Laboratory data

Mo3Ge (Pm-3n, Z = 2, polycrystal) by measurement -> unit-cell volume 120 Å³, or 15.01 Å³ per atom